Simulation summary

MgGaAlTe₄ (I4̄) by r²SCAN+rVV10 and r²SCAN => Froehlich coupling parameter of the electron polaron 0.470, polaronic binding energy of a conduction electron 14 meV, e⁻ polaron eff. mass 0.38 m₀, ⟨ħω_LO⟩ 29 meV
YNi₁₁Si (C2/m) by r²SCAN with spin–orbit coupling => spin-only magnetisation 0.39 T
Tb₂ErN₃ (P3̄m1) by HSE06 (remark: 4f levels left out) => calculated minimum vertical gap between the valence and conduction bands 1.25 eV
PrSF (P4/nmm), electrons by r²SCAN with spin–orbit coupling => Seebeck coefficient (1e+18 cm⁻³ doping, 600 K) -480 μV K⁻¹, Seebeck coefficient (1e+19 cm⁻³ doping, 600 K) -285 μV K⁻¹, Seebeck coefficient (1e+20 cm⁻³ doping, 600 K) -114 μV K⁻¹
Li₄Ni₂OF₇ (Cm) by r²SCAN+U => formation enthalpy -2.6 eV per atom
Cu₂Cr₃NbS₈ (Pmna) by r2SCAN => Cu-site Vzz -1.80 ×10²¹ V/m², electric field gradient asymmetry η at the copper nucleus 0.14, abs(CQ) for Cu 9.60 MHz, highest pure quadrupole resonance frequency of copper 4.82 MHz, Nb-site Vzz 1.23 ×10²¹ V/m², electric field gradient asymmetry η at the niobium nucleus 0.73
Ta4NbB6 (Cmmm) by r2SCAN => modulus of rigidity (G) 227 GPa, Young's modulus of elasticity 545 GPa, Poisson coefficient 0.20, density ρ 12.5 g cm⁻³, K 301 GPa, universal anisotropy 0.12
CuTi on an amorphous ZrO₂ substrate by r²SCAN with HSE06 band edges (remark: a learned potential made the glass; doubtful) => hole injection barrier 4.12 eV
CaYNi (Cmcm), (010) face, spin-paired calculation by r2SCAN => E_surf 0.5 J/m2
VMo₂ (C2/m), (001) face, 17.4 Å thick layer by LDA => mean density of states in a window of roughly ±0.2 eV centred on EF 0.687 states/eV per atom
a-Si₂₅.₃Ca₁₃.₁O₅₇.₃N₄.₃ by r²SCAN+rVV10 (remark: a learned potential made the glass; this method failed its lab check; its conductivities tend to be low) => κAF at 100 K 0.438 W m⁻¹ K⁻¹, κAF at 150 K 0.595 W m⁻¹ K⁻¹, κAF at 200 K 0.700 W m⁻¹ K⁻¹, κAF at 250 K 0.773 W m⁻¹ K⁻¹, κAF at 400 K 0.899 W m⁻¹ K⁻¹, κAF at 500 K 0.945 W m⁻¹ K⁻¹
InSiTe₃ (C2/m) by rVV10 => Voigt–Reuss–Hill shear modulus 12.70 GPa, Hill Young's modulus EH 32.83 GPa, Poisson's ratio (Hill) 0.292
Li₄TcO₄ (P1̄) by r²SCAN shifted to the HSE06 gap => n(589 nm) at 32° from the a axis 1.92, n(589 nm) at 23° from c 2.11, real part of the refractive index for E ∥ b at 589 nm 2.38
SrIr₃Sn₂ (P6/mmm) by r2SCAN => Fermi-level DOS including spin-orbit effects 0.41 per eV per atom
In2Se (Cmcm) by r²SCAN+rVV10 => volume per atom 26 A^3/atom
Ag2AlBS4 (I-4) by MACE-MPA-0 (machine-learned potential) => softest optical mode frequency at q = 0 (negative if unstable) 42.93 1/cm
sulfuryl fluoride (SO₂F₂) (P4₁2₁2) by r²SCAN+rVV10 => density ρ 2.42 g cm⁻³, decomposition energy ΔEd (compound minus competing phases) -77 meV atom⁻¹, atomisation energy per atom 3.78 eV per atom
DyReB₄ (Pbam) by r2SCAN => mean Dy Bader volume 13.5 Å^3, mean Re Bader volume 14.5 Å^3, mean B Bader volume 8.5 Å^3
Fe₃Zr on an amorphous ZrO₂ substrate by r2SCAN (remark: a learned potential made the glass; this method failed a lab check: effective work function on HfO₂) => EWF 3.786 eV
YVO4 (I41/amd) by HSE06+BSE => ground-state direct-exciton binding energy 1.077 eV, excitation energy of the lowest-lying bright excitonic state 3.971 eV, refractive index n at 589 nm with electron-hole interaction 2.113; vs measured: refractive index 2.1 (tetragonal, single crystal, average index)
Ag2ZnF8 (P4/mcc) by r²SCAN shifted to the HSE06 gap => refractive index extrapolated to infinite wavelength 1.84, high-frequency dielectric constant 3.37, refractive index at a wavelength of 589 nm 1.92, birefringence in the long-wavelength limit 0.189, optical birefringence at 589 nm 0.220, Abbe number 13
HgZn2BeSe4 (I-4), carriers: electrons by PBEsol, with HSE06's band energies => electron mobility μe along the most favorable axis, from full electron–phonon matrix elements 640 cm2/V·s, μn in the basal plane of a hexagonal, trigonal or tetragonal structure 640 cm2/V·s, c-axis electron mobility (tetragonal, trigonal or hexagonal) 560 cm2/V·s, product of the electron mobility and the 3/2 power of the relative DOS effective mass 33 cm2/V·s, electron transport relaxation time τe 53 fs, abs(S) at ne = 10¹⁸ cm⁻³ (same model) 230 μV K⁻¹
half-Heusler ZrCoSb by vdW-DF3-opt2 => isotropic modulus of rigidity 80.3 GPa, isotropic Young's modulus 203 GPa, ν_iso 0.262, elastic stiffness c11 278 GPa, elastic stiffness c12 74.2 GPa, elastic stiffness c13 74.2 GPa; vs measured: Young's modulus 207 GPa (sound velocities)
Sm2Pd2Pb (P4/mbm) by r2SCAN (remark: metallic, and in good metals electrons carry most of the heat) => κe (Wiedemann–Franz, 300 K) 22 W m⁻¹ K⁻¹, bulk-to-shear modulus ratio 2.85, compressional wave velocity 3.52 km/s, sound velocity vT (shear mode) 1.72 km/s, vm 1.93 km/s, θD 202 K, theoretical minimum κL 0.47 W m⁻¹ K⁻¹